Task: estimate the r2SCAN+rVV10 result for Rb2Ag2ThTe4 [C2/m, #12].
Answer: volume 33.8 Å³/atom

Task: estimate the DFT (r2SCAN) result for MgBe2SeS2 [Cc, #9] (under uniaxial strain of -1.2% in the [001] direction).
Answer: volume 17.8 Å³/atom

Q: What does DFT (r2SCAN) give for SnWO4 [C2/c, #15]?
A: The volume is 14.9 Å³/atom.
As measured, SnWO4 (Pnna) has a volume of 13.65 Å³/atom (diffraction).

Q: What does DFT (r2SCAN) give for Hf8Ga4N [P4/mmm]?
A: The volume is 18.2 Å³/atom.